In the lab, GdBO3 (C2/c) shows a saturation moment per atom of 1.32 μB (powder, 2 K, magnetisation saturated in 9 T). GdBO3 [P21/m] was studied in r²SCAN+rVV10 (remark: the magnetic order is undecided), where its net magnetic moment equals 0.00 μB/atom.
SnO2 [P-3m1] was studied in rev-vdW-DF2, where its net magnetic moment equals 0.00 μB/atom.
Sr3CaB8O16 [P-1] was studied in r2SCAN meta-GGA, where its net magnetic moment equals 0.00 μB/atom.
Within r2SCAN meta-GGA, CaCo2B2 [I4/mmm] is found to have a net magnetic moment of 0.00 μB/atom.